Task: estimate the DFT (r2SCAN) result for the inner-shell 2p electrons of Ga atoms in CuAu-ordered Ga$_2$AsP (reference: gallium, in space group 64).
Answer: BE relative to the VBM 1116.59 eV, XPS chemical shift 0.19 eV, initial-state component of the XPS chemical shift -0.42 eV and final-state screening contribution to the chemical shift 0.61 eV

Q: What does r2SCAN+rVV10 give for cubic GaN(110) on a ZnAs$_2$(010) substrate?
A: The work of separation is 0.67 J m⁻², the smallest cross-interface atomic separation is 1.88 Å and the interface dipole Δ is -0.53 eV.

Q: What does DFT (r2SCAN) give for tetragonal lanthanum platinum borocarbide in I4/mmm?
A: The asymmetry parameter η of the C EFG tensor is 0.00.

Q: What does DFT (r2SCAN) give for Pb2NdAl3O8 in Pn-3m?
A: The highest phonon frequency ω$_{max}$ is 980 cm-1, the average phonon frequency is 372 cm-1, the θ$_D$ (from mean phonon frequency) is 713 K, the widest phononic band gap is 117 cm-1, the zero-point energy is 69.1 meV/atom and the gravimetric heat capacity at constant volume (298 K) is 0.340 J/g·K.

Task: estimate the r2SCAN with hybrid band edges result for the 4H-SiC/a-Ta$_{0.8}$Al$_{0.2}$O$_{2.3}$ interface (remark: a learned potential made the glass).
Answer: valence band offset (barrier for holes) 2.276 eV

Q: What does DFT (r2SCAN) give for a B atom occupying a Ga lattice site neighboring a Zn atom occupying a Ga lattice site in gallium(III) nitride?
A: The (1-/0) level relative to the valence band maximum is 0.22 eV.

Task: estimate the r2SCAN+SOC result for triclinic C$_7$H$_{11}$KO$_9$S in P$\bar{1}$.
Answer: magnitude of the valence-band spin splitting 0.00 meV, k-linear spin-splitting coefficient of the valence band 0.00 eV Å, spin splitting of the conduction band 0.00 meV and conduction-band spin-splitting coefficient α 0.00 eV Å

Measurements on MgWO4 (P2/c) find a bulk modulus of 160 GPa (wolframite, powder, high-pressure x-ray diffraction).
Task: estimate the vdW-DF-cx, under hydrostatic pressure result for huanzalaite (magnesium tungsten oxide).
Answer: compression modulus 140 GPa

Q: What does EAM (force field) give for tetragonal intermetallic Co$_3$Al in I4/mmm?
A: The VRH shear modulus G is 57.03 GPa, the E$_{VRH}$ is 154.5 GPa, the VRH Poisson's ratio is 0.355, the polycrystalline longitudinal sound velocity is 6.004 km s⁻¹, the polycrystalline shear wave velocity is 2.849 km s⁻¹ and the θ$_D$^el is 416.4 K.

Task: estimate the DFT (r2SCAN) result for tetragonal strontium chromium rhodium phosphide SrCrRhP$_2$ in I$\bar{4}$m2.
Answer: Cr 3d electron count per atom (filled states) 5.2, centre of gravity of the occupied Cr 3d states with respect to the Fermi energy -2.41 eV, Rh 4d electron count per atom (filled states) 8.4, centre of gravity of the occupied Rh 4d states with respect to the Fermi energy -3.46 eV, P 3p electron count per atom (filled states) 3.9 and centre of gravity of the occupied P 3p states with respect to the Fermi energy -4.08 eV

Q: What does DFT (r2SCAN) give for cubic zirconium arsenide Zr$_4$As$_3$ in I$\bar{4}$3d?
A: The Re(ε) at 633 nm is -2.9 and the imaginary part of the relative permittivity at 633 nm is 18.

Task: estimate the TM result for tetragonal intermetallic ZrGaTl$_2$ in I4/mmm.
Answer: average volume per atom 21.3 Å3/atom

Task: estimate the r2SCAN+U result for the (01-12) surface of MgCrF6 in R-3 (ending in F over 2 F).
Answer: E$_{surf}$ 0.37 J m⁻²

Q: What does DFT (r2SCAN) give for Dy2Zr2N3 in C2/m?
A: The shear elastic modulus is 108 GPa and the elastic modulus is 264 GPa.

In experiments on K2Ti4O9 (C2/m), a = 18.25, b = 3.79, c = 12.01 Å (on the paper's own axes).
Task: estimate the hybrid DFT (HSE06) result for K2Ti4O9 in C2/m (at 16 GPa).
Answer: unit cell dimension a 16.69 Å, b lattice parameter 3.713 Å, cell parameter along the c axis 11.55 Å, mass per unit volume 4.009 g cm⁻³, average nearest-neighbor distance ⟨d$_{NN}$⟩ 1.893 Å and shortest Ti–neighbor distance in the first coordination shell 1.679 Å

Task: estimate the DFT (r2SCAN) result for tetragonal intermetallic Ta$_2$NbAl$_5$ in I4/mmm.
Answer: density of states N(E) averaged over approximately E$_F$ ± 0.2 eV 0.341 states/eV per atom, VRH shear modulus G 76.25 GPa, E$_{VRH}$ 195.4 GPa, stiffness matrix element C11 202.2 GPa, stiffness matrix element C12 153.2 GPa and stiffness matrix element C13 107.4 GPa

Q: What does hybrid DFT (HSE06) give for double perovskite LiLa$_2$ReO$_6$?
A: The computed band gap is 1.57 eV.

Task: estimate the hybrid DFT (HSE06) result for a Mg atom occupying a La lattice site in monoclinic lanthanum scandium aluminum oxide La$_2$ScAlO$_6$ in P2$_1$/c.
Answer: (1-/1+) level relative to the valence band maximum 0.84 eV and (1-/1+) level's depth below the conduction band minimum 5.07 eV

Task: estimate the DFT (r2SCAN) result for monoclinic Sc$_6$P$_2$Te$_3$Se in C2/m.
Answer: unscreened intraband plasma energy 2.40 eV, minimum principal-axis bare plasma energy ħω_p,min 1.62 eV, energy of the lowest plasmon mode 17.33 eV, percentage of solar radiation absorbed by an opaque slab 59 %, visible light transmittance of a 10 nm film 51 % and hyperbolic bandwidth 0.49 eV

Experiment gives MnFeB2 (alloy, Pnma) a saturation moment per atom of 0.6816 μB (magnetometry).
Q: What does HISS give for orthorhombic manganese iron boride MnFeB$_2$ in Amm2?
A: The magnetic moment is 1.34 μB/atom.

Task: estimate the r2SCAN+rVV10 result for hexagonal calcium indium phosphide CaIn$_2$P$_2$ in P6$_3$/mmc.
Answer: shear elastic modulus 40 GPa and elastic modulus 99 GPa

Q: What does DFT (r2SCAN) give for cubic intermetallic La$_3$Mg$_2$Pd$_6$ in Im$\bar{3}$m?
A: The magnetic moment is 0.11 μB/atom.

Q: What does r2SCAN+U give for monoclinic yttrium nickel rhodium oxide Y$_2$NiRhO$_6$ in P2$_1$/c?
A: The mass per unit volume is 6.43 g cm⁻³.

Task: estimate the DFT (r2SCAN) result for monoclinic Na$_3$P$_3$O$_6$N$_3$H$_3$·H$_2$O in C2.
Answer: energy above the convex hull 27 meV/atom, cohesion energy 4.39 eV per atom and mass per unit volume 2.40 g cm⁻³

Task: estimate the DFT (r2SCAN) result for cubic scandium osmium germanide Sc$_4$Os$_7$Ge$_6$(111) in Im$\bar{3}$m.
Answer: E$_{surf}$ 1.79 J m⁻²

Task: estimate the DFT (r2SCAN) result for interstitial O in Mg6Zn7 in R-3m.
Answer: binding energy of a single interstitial O atom 4.43 eV, relaxation volume of one O interstitial 6.9 Å³ and change in total cell magnetisation on addition of one oxygen atom 0.00 μ_B

Task: estimate the r2SCAN+rVV10 result for Cmcm NiB(111) on P63/mmc Sm(0001).
Answer: work of separation 3.43 J m⁻², smallest cross-interface atomic separation 2.48 Å and ΔΦ (NiB relative to Sm) 1.90 eV

Task: estimate the DFT (r2SCAN) result for a-Zn–Sn–Mg–O (24.9 at.% Zn, 12.7 at.% Sn, 6.1 at.% Mg and 56.3 at.% O) (remark: a learned potential made the glass).
Answer: total dielectric constant (electronic + ionic) 14.213

Task: estimate the DFT (r2SCAN) result for cubic barium holmium tantalate in Fm$\bar{3}$m.
Answer: mean Bader charge on barium atoms 1.59 e, mean Bader charge on holmium atoms 2.17 e, mean Bader charge on tantalum atoms 3.00 e and mean Bader charge on oxygen atoms -1.39 e

Q: What does DFT (r2SCAN) give for orthorhombic intermetallic TiCu$_2$Zn$_4$ in Cmmm?
A: The magnetic moment is 0.00 μB/atom.

Q: What does r2SCAN+SOC give for free holes in cubic magnesium stannide (remark: The undoped crystal's own electrons and holes change the coefficient by 10 μV/K or more up to 10¹⁹ per cm³ at 300 K, up to 10²⁰ at 600 K and up to 10²⁰ at 900 K, and the second set's often at heavier doping and lower temperature too. Those values, of which some even have their sign reversed, hang on the gap, and on giving electrons and holes the same relaxation time. r2SCAN usually makes a gap too narrow. HSE06 gives these bands a gap of 0.03 eV)?
A: The max. power factor/τ (T = 300 K) is 7.0 ×10¹⁰ W/(m K² s), the max. power factor/τ (T = 600 K) is 25 ×10¹⁰ W/(m K² s) and the max. power factor/τ (T = 900 K) is 53 ×10¹⁰ W/(m K² s).

Q: What does DFT (r2SCAN) give for rhombohedral lanthanum yttrium gallium oxide La$_5$Y$_2$Ga$_7$O$_{21}$ in R3?
A: The static dielectric constant ε$_0$ is 31.0.